Formula & Space group & Case & Functional & Calculated E_gap [eV] & observed \\
\hline
Ga₄ZnRu₂Ge & #84 & - & HSE06 hybrid DFT & 0.7 & - \\
C₇H₃ClN₂O₂ & #2 & +2.25% (001) biaxial strain, out-of-plane dimension fixed & r2SCAN+rVV10 & 2.8 & - \\
Cu₆BaGe₂ & #123 & - & HSE06 hybrid DFT & 0.0 & - \\
V₂ScGe & #47 & - & r2SCAN meta-GGA & 0.0 & - \\
YBaRbSe₃ & #12 & - & HSE06 hybrid DFT & 2.8 & - \\
hcp lutetium & - & - & HSE06 hybrid DFT & 0.0 & band gap 0 eV (a metal, no gap) \\
TaAg₂PO₆ & #12 & - & HSE06 hybrid DFT & 4.0 & - \\
iron diboride & #62 & at 15 gigapascals & mBJ & 0.5 & - \\
Sr3Rh4Si4 & I-43m & - & r2SCAN meta-GGA & 0.0 & - \\
InBiS₃ & #36 & - & r2SCAN+D3(BJ) & 1.9 & InBiS3 (Pnma): band gap 1.3 eV (film, 500 nm, optical absorption) \\
PdKCsCl₄ & #47 & +3% (001) biaxial strain, out-of-plane dimension fixed & DFT (PBEsol) & 1.7 & - \\
Cd6SnO8 & Fm-3m & - & HSE06 hybrid DFT & 1.4 & - \\
double perovskite MnCoLu₂O₆ & - & - & HSE06 hybrid DFT & 2.9 & - \\
SrH₂S₂ & #164 & - & BEEF-vdW & 3.8 & - \\
Ti2NbGa4 & I4/mmm & - & r2SCAN meta-GGA & 0.0 & - \\
In₃O₄F & #9 & - & r2SCAN meta-GGA & 1.8 & - \\
PtPdLaGe₂ & #22 & ordered I4̄m2 structure & HSE03 & 0.0 & - \\